Simulation summary

titanium vanadium carbide Ti2VC3 (P-3m1, #164); mBEEF; formation energy: -0.81 eV per atom
inverse spinel NFO (Imma, #74); r2SCANh; formation energy: -1.77 eV per atom; vs observed: NiFe2O4 (trevorite, Fd-3m): formation enthalpy -1070.5 kJ/mol (298 K)
intermetallic ZrPtZnIn (F-43m, #216); r2SCAN; formation energy: -0.63 eV per atom
ZnSc4N3 (P63/mmc); r2SCAN; formation energy: -1.67 eV per atom
Ca3Ni2Zn2As4 (P-3m1); r2SCAN; formation energy: -0.85 eV per atom
potassium neptunium fluoride KNpF4 (Cmmm, #65); r2SCAN+U; formation energy: -3.80 eV per atom
Ba2SrSn2As4 (C2/m); r2SCAN+rVV10; formation energy: -0.90 eV per atom
potassium neptunium fluoride KNpF5 (C2/c, #15); r2SCAN; formation energy: -3.70 eV per atom
tungsten titanium selenide WTi2Se6 (P-6m2, #187); TM (remark: doubtful: it includes the strain energy of another functional's geometry); formation energy: -0.88 eV per atom
intermetallic Ni3PtPd3Al (C2/c, #15); PBEsol; formation energy: -0.26 eV per atom
silver bismuth bromide Ag5Bi2Br12 (P-1, #2); r2SCAN+rVV10; formation energy: -0.56 eV per atom
Rb3VO4 (P213); r2SCAN; formation energy: -2.33 eV per atom
yttrium telluride YTe2 (P4/nmm, #129); r2SCAN+rVV10; formation energy: -1.37 eV per atom
In2SCl4 (P-1, #2); r2SCAN+rVV10; formation energy: -1.29 eV per atom
NaCaGeTeSe2 (C2/m); r2SCAN+rVV10; formation energy: -1.18 eV per atom
lithium zirconium tin sulfide Li2ZrSn3S6 (C2/m, #12); r2SCAN; formation energy: -1.02 eV per atom
potassium monoferrite (KFeO2) (Pbca, #61); B3LYP; formation energy: -1.91 eV per atom; vs observed: formation enthalpy -691 kJ/mol (298 K, thermochemical tables)
tin sesquiselenide (Sn2Se3) (Pnma, #62); r2SCAN+rVV10; formation energy: -0.43 eV per atom
ScAg2Sn (P4/mmm); r2SCAN; formation energy: -0.28 eV per atom
barium silver zinc fluoride BaAgZnF7 (P2_1/c, #14); r2SCAN; formation energy: -2.53 eV per atom
K3SnBr6 (R-3); r2SCAN+rVV10; formation energy: -1.47 eV per atom
intermetallic LiFe2 (Fd-3m, #227); r2SCAN; formation energy: 0.36 eV per atom
γ-CuBr (F-43m); LAK; formation energy: -0.60 eV per atom; vs observed: formation enthalpy -105 kJ/mol (cubic)
nickel rhodium sulfide NiRh7S12 (P1, #1); r2SCAN; formation energy: -0.58 eV per atom
Mn2Ir5GeB2 (P4/mbm, #127); r2SCAN; formation energy: -0.43 eV per atom
calcium nickel copper silicide Ca2Ni3CuSi4 (P-4m2, #115); r2SCAN; formation energy: -0.57 eV per atom
intermetallic Rh5AuGa4 (P4/mmm, #123); r2SCAN; formation energy: -0.59 eV per atom
rubidium lanthanum uranium telluride Rb4LaU3Te8 (R-3m, #166); r2SCAN+rVV10; formation energy: -1.37 eV per atom
iron palladium selenide FePd5Se (P4/mmm, #123); r2SCAN; formation energy: -0.19 eV per atom
Mo2N (P63/mmc); LDA; formation energy: -0.58 eV per atom; vs observed: Mo2N (phase not stated): formation enthalpy -19.5 kcal/mol (298 K)
intermetallic La8NiRuRh2 (P2/m, #10); r2SCAN; formation energy: -0.40 eV per atom
intermetallic IrMn8 (I4/mmm, #139); r2SCAN (remark: not the ground state; doubtful: the reference from which the result counts may be unsound); formation energy: 0.43 eV per atom